Calculated properties

According to r2SCAN, Ba<sub>3</sub>SrPt<sub>2</sub>O<sub>9</sub> (#164) has a ρ × λ (worst axis) of 44.4 ×10⁻¹⁶ Ω m² and a current spin polarization of -100 %. At the PBEsol level, half-Heusler titanium cobalt antimonide (#216) shows a frequency of the lowest Γ-point optical mode (negative values denote imaginary frequencies) of 238.3 cm-1, a lattice thermal conductivity (κ<sub>xx</sub> + κ<sub>yy</sub> + κ<sub>zz</sub>)/3 at 300 K of 24.54 W m⁻¹ K⁻¹ and a mean κ<sub>lat</sub> of the monoisotopic crystal at T = 300 K of 25.10 W m⁻¹ K⁻¹. In experiments on TiCoSb (F-43m), the thermal conductivity is 12 W/(m K) (300 K).